Experimental results

When CaAl2Si3H6O13 (Cc, 100 atoms per cell, 293 K, diffraction) is measured, the unit-cell volume is 1146 Å³.